Calculated properties

Calculations on CrAgLiF6 [C2, No. 5] (start: HSE06) with G0W0@HSE06 yield a HSE06+G0W0 band gap of 2.18 eV, a smallest same-spin direct gap from G0W0 on top of HSE06 of 2.20 eV and an exchange splitting of the valence band maximum from G0W0 on top of HSE06 of 1.83 eV. Calculations on Mn2YLaO6 [R3, No. 146] (start: HSE06) with G0W0@HSE06 yield a HSE06+G0W0 band gap of 0.62 eV, a smallest same-spin direct gap from G0W0 on top of HSE06 of 0.87 eV, a CBM exchange splitting (G0W0, HSE06 starting point) of 1.34 eV and an exchange splitting of the valence band maximum from G0W0 on top of HSE06 of 3.06 eV. With G0W0@HSE06, we obtain for chromous oxide (CrO) [Cmcm, No. 63] (start: HSE06) a HSE06+G0W0 band gap of 3.54 eV, a smallest same-spin direct gap from G0W0 on top of HSE06 of 4.29 eV, a CBM exchange splitting (G0W0, HSE06 starting point) of 0.00 eV and an exchange splitting of the valence band maximum from G0W0 on top of HSE06 of 0.00 eV. With G0W0@HSE06, we obtain for CrInO3 [R-3, No. 148] (start: HSE06) a HSE06+G0W0 band gap of 3.89 eV, a smallest same-spin direct gap from G0W0 on top of HSE06 of 4.29 eV, a CBM exchange splitting (G0W0, HSE06 starting point) of 0.13 eV and an exchange splitting of the valence band maximum from G0W0 on top of HSE06 of 1.64 eV. With G0W0@HSE06, we obtain for La2CoMnO6 [R-3] (start: HSE06) a HSE06+G0W0 band gap of 2.60 eV, a smallest same-spin direct gap from G0W0 on top of HSE06 of 3.39 eV, a CBM exchange splitting (G0W0, HSE06 starting point) of 0.47 eV and an exchange splitting of the valence band maximum from G0W0 on top of HSE06 of 0.32 eV. Calculations on CrRbS2 [R-3m, No. 166] (start: HSE06) with G0W0@HSE06 yield a HSE06+G0W0 band gap of 3.28 eV, a smallest same-spin direct gap from G0W0 on top of HSE06 of 3.50 eV, a CBM exchange splitting (G0W0, HSE06 starting point) of 0.19 eV and an exchange splitting of the valence band maximum from G0W0 on top of HSE06 of 0.17 eV. Calculations on elpasolite FeKRb2F6 (start: HSE06) with G0W0@HSE06 yield a HSE06+G0W0 band gap of 8.48 eV, a smallest same-spin direct gap from G0W0 on top of HSE06 of 9.79 eV, a CBM exchange splitting (G0W0, HSE06 starting point) of 1.14 eV and an exchange splitting of the valence band maximum from G0W0 on top of HSE06 of 1.50 eV. With G0W0@HSE06, we obtain for FeZn2O3 [Cmc21, No. 36] (start: HSE06) a HSE06+G0W0 band gap of 1.31 eV, a smallest same-spin direct gap from G0W0 on top of HSE06 of 1.39 eV, a CBM exchange splitting (G0W0, HSE06 starting point) of 0.00 eV and an exchange splitting of the valence band maximum from G0W0 on top of HSE06 of 0.00 eV. With G0W0@HSE06, we obtain for chromium antimonate (CrSbO4) [I41md, No. 109] (start: HSE06) a HSE06+G0W0 band gap of 3.32 eV, a smallest same-spin direct gap from G0W0 on top of HSE06 of 3.94 eV, a CBM exchange splitting (G0W0, HSE06 starting point) of 0.00 eV and an exchange splitting of the valence band maximum from G0W0 on top of HSE06 of 0.00 eV. Measurements on MnFe2O4 (Fd-3m) find a band gap of 1.5 eV (nanostructure, 6 nm, diffuse reflectance). Calculations on jacobsite (manganous ferrite) (start: HSE06) with G0W0@HSE06 yield a HSE06+G0W0 band gap of 2.29 eV, a smallest same-spin direct gap from G0W0 on top of HSE06 of 2.29 eV, a CBM exchange splitting (G0W0, HSE06 starting point) of 2.12 eV and an exchange splitting of the valence band maximum from G0W0 on top of HSE06 of 1.09 eV. Calculations on MnAgF3 [I4/mcm, No. 140] (start: HSE06) with G0W0@HSE06 yield a HSE06+G0W0 band gap of 4.38 eV, a smallest same-spin direct gap from G0W0 on top of HSE06 of 4.44 eV, a CBM exchange splitting (G0W0, HSE06 starting point) of 0.00 eV and an exchange splitting of the valence band maximum from G0W0 on top of HSE06 of 0.00 eV.